Calculated properties

When ZrGa3 (I4/mmm, No. 139) (lattice fixed to that of TiGa3) is calculated with DFT (PBE), the density of states N(E) averaged over approximately EF ± 0.2 eV is 0.267 states/eV per atom and the mean magnitude of the group velocity on the Fermi surface is 7.396 10⁵ m/s.

We ran r²SCAN+U on perovskite LaNiO3 (R-3c, No. 167) and found that its largest atomic magnetic moment is 1.19 μB, its saturation magnetisation μ_0M_s is 0.20 T, its magnitude of the spin polarization at the Fermi level is 100 % and its min(E_non-FM) − EFM is 25 meV per magnetic atom.

We ran HSE06 hybrid DFT on MgGa2GeO6 (R3, No. 146) and found that its net magnetic moment μ is 0.0 μB/atom.

When K2CoF4 (I4/mmm, No. 139) is calculated with r²SCAN+U, the heat of formation is -2.6 eV per atom.

When Be6B2O9 (C2, No. 5) is calculated with r2SCAN meta-GGA, the B0 is 224 GPa.

When CaSn2F6 (P4_2/m, No. 84) is calculated with DFT (PBE), the computed direct band gap is 3.99 eV.

When cubic SrF2 is calculated with DFT-LDA, the volume per atom is 15 Å3/atom. In the lab, it shows a volume of 16.26 Å³/atom (diffraction).

We ran DFT (PBEsol) on anti-NiAs-type NbN and found that its B0 is 343 GPa. Measurements on NbN (hexagonal epsilon-NbN, P63/mmc) find a bulk modulus of 360 GPa (powder, synchrotron XRD in diamond-anvil cell).

We ran DFT (PBE) on La8In2N5 (Cmmm, No. 65) and found that its volume per atom is 23 Å3/atom.

When TiCu2Zn (Fm-3m, No. 225) is calculated with r2SCAN meta-GGA, the crystallographic density Dx is 7.64 g/cm3, the energy relative to competing phases is -24 meV atom⁻¹, the atomisation energy per atom is 3.68 eV per atom and the electronic density of states at the Fermi level N(EF) is 0.39 per eV per atom.

When LiCu3 (Pm-3m) is calculated with r2SCAN meta-GGA (remark: doubtful: it includes the strain energy of another functional's geometry), the heat of formation is 0.0 eV per atom.

When cubic diamond (C) ((001) in-plane biaxial strain of +1%) is calculated with AIREBO (force field), the strain energy is 4.117 meV atom⁻¹ and the average in-plane stress (tensile positive) is 11.43 GPa.